First-principles data

Crystal & Space group & System & Method & Computed band gap E_g [eV] & experimental value \\
\hline
K3Si3B2O10Cl & I-4 & - & HSE06 & 6.79 & - \\
calcium plumbate (Ca2PbO4) & Pbam & - & HSE06 & 2.87 & band gap 2.94 eV (orthorhombic, powder) \\
BiAlCl6 & P-1 & - & r2SCAN+rVV10 & 3.89 & - \\
NbCuS2 & P-6m2 & - & HSE06 with spin-orbit coupling & 0.30 & - \\
Ti3Co & P4/mmm & - & WC & 0.00 & Ti3Co (phase not stated): band gap 0 eV (a metal, no gap) \\
AlInN2 & R3m & in the GaAlN2 lattice & HSE06@PBE & 2.57 & Al0.5In0.5N (alloy, wurtzite, P63mc): optical gap 2.56 eV (film, sputtered on sapphire, degenerate n-type 10^20-10^21 cm-3, Burstein-Moss shifted) \\
Ba2BiScO6 & Fm-3m & - & HSE06 & 3.47 & - \\
FeAgNa2F6 & P21/c & - & r2SCAN & 1.70 & - \\
RhTe4 & P21/c & - & r2SCAN & 0.00 & - \\
ZnCdTe2 & R3m & - & GLLB-SC & 1.42 & - \\
Al2GaInP4(11-20) surface & R3m & t_film = 5.9 Å & HSE06+D3(BJ) & 1.18 & - \\
AgRbCl2 & P4/nmm & - & HSE06 & 3.62 & - \\
Be6Li6K8GeF30 & Pm-3 & - & HSE06 & 8.50 & - \\
calcium cyanamide (CaCN2) & R-3m & - & HSE06@PBE & 4.85 & - \\
ZnMgO2 & R-3m & - & HSE06 & 4.46 & Mg0.5Zn0.5O (alloy): band gap 4.5 eV (film, metastable solid solution) \\
tetragonal lead titanate & - & (001) plane strained biaxially by +2.4% & HSE06 & 2.87 & - \\
Sn4PdLi & I4/mcm & - & r2SCAN & 0.00 & - \\
orthorhombic CsPbBr3 & Pnma & - & DD-RSH-CAM with spin-orbit coupling & 2.33 & - \\
barium chlorite (Ba(ClO2)2) & Imm2 & - & GW (G0W0 from r2SCAN) & 5.12 & - \\
O3-NaCoO2 & R-3m & +1% biaxial strain in the (0001) plane & r2SCAN & 1.67 & - \\
LuI2Br & C2/m & - & HSE06 & 3.86 & - \\
Ru2TaSc & Fm-3m & - & HSE06 & 0.00 & - \\
CAs2O5 & P212121 & - & r2SCAN+rVV10 & 4.83 & - \\
Cu3NiPt2 & P-3m1 & (0001) plane strained biaxially by -2% & PBEsol & 0.00 & - \\